DFT-r2SCAN run on tetragonal Ca2Pt4AlSi3 (P-4m2, #115) finished: energy above hull = 0.0 meV/atom, cohesive energy = 5.50 eV/atom, states at Fermi level = 0.51 per eV per atom, unenhanced Sommerfeld coefficient = 11.9 mJ/(mol K²), density = 9.18 g/cm³, formation energy with spin-orbit coupling = -1.041 eV/atom
PBEsol+DMFT run on hexagonal Ni4GaAs3 (P-6m2, #187) finished: electronic heat capacity coefficient γ = 10.008 mJ/(mol K²)
PBEsol+DMFT run on rhombohedral IrCo4Al2 (R3m, #160) finished: electronic heat capacity coefficient γ = 76.93 mJ/(mol K²)
r2SCAN+rVV10 run on Sr5Al2As6 (Pbam) finished: isochoric heat capacity (50 K) = 113 J/(mol K), isochoric heat capacity (100 K) = 224 J/(mol K), isochoric heat capacity (200 K) = 290 J/(mol K), isochoric heat capacity (298 K) = 308 J/(mol K), isochoric heat capacity (600 K) = 320 J/(mol K), isochoric heat capacity (1000 K) = 322 J/(mol K)
PBEsol+DMFT run on (0001) rhombohedral TaCo2Ni surface (R-3m, #166), film 6.2 angstroms in thickness finished: electronic heat capacity coefficient γ = 22.780 mJ/(mol K²)
DFT-r2SCAN run on monoclinic LaPtO3 (P2_1/m, #11) finished: energy above hull = 102 meV/atom, cohesive energy = 5.76 eV/atom, states at Fermi level = 0.23 per eV per atom, unenhanced Sommerfeld coefficient = 2.75 mJ/(mol K²), density = 8.74 g/cm³, formation energy with spin-orbit coupling = -2.146 eV/atom
PBEsol+DMFT run on (001) tetragonal CaCo4As2 surface (P4_2/mnm, #136), film 9.0 angstroms in thickness finished: electronic heat capacity coefficient γ = 80.64 mJ/(mol K²)
DFT-r2SCAN run on rhombohedral V11W2 (R-3m, #166) finished: energy above hull = 77 meV/atom, cohesive energy = 5.14 eV/atom, states at Fermi level = 0.59 per eV per atom, unenhanced Sommerfeld coefficient = 18.2 mJ/(mol K²), density = 8.53 g/cm³, formation energy with spin-orbit coupling = 0.046 eV/atom
r2SCAN+U run on monoclinic Ti3O5 (C2/m, #12) finished: isochoric heat capacity (50 K) = 12.8 J/(mol K), isochoric heat capacity (100 K) = 51.2 J/(mol K), isochoric heat capacity (200 K) = 116.0 J/(mol K), isochoric heat capacity (298 K) = 150.4 J/(mol K), isochoric heat capacity (600 K) = 184.8 J/(mol K), isochoric heat capacity (1000 K) = 193.6 J/(mol K) [experiment: heat capacity 154.8 J/(mol K) (298.15 K, evaluated compilation)]
DFT-r2SCAN run on tetragonal Ra2ScO3F (I4mm, #107) finished: vibrational entropy (50 K) = 24.5 J/(mol K), vibrational entropy (100 K) = 69.3 J/(mol K), vibrational entropy (200 K) = 146.3 J/(mol K), vibrational entropy (298 K) = 203.7 J/(mol K), vibrational entropy (600 K) = 316.4 J/(mol K), vibrational entropy (1000 K) = 403.9 J/(mol K)
r2SCAN+rVV10 run on melt-quenched amorphous Zr25.9Y10.1Si2.7O39.2N22.1 (remark: a learned potential made the glass) finished: vibrational entropy at 300 K = 2.32 k_B per atom, zero-point energy = 68.5 meV/atom
PBEsol+DMFT run on trigonal PdCo2InSb (P3m1, #156) finished: electronic heat capacity coefficient γ = 9.995 mJ/(mol K²)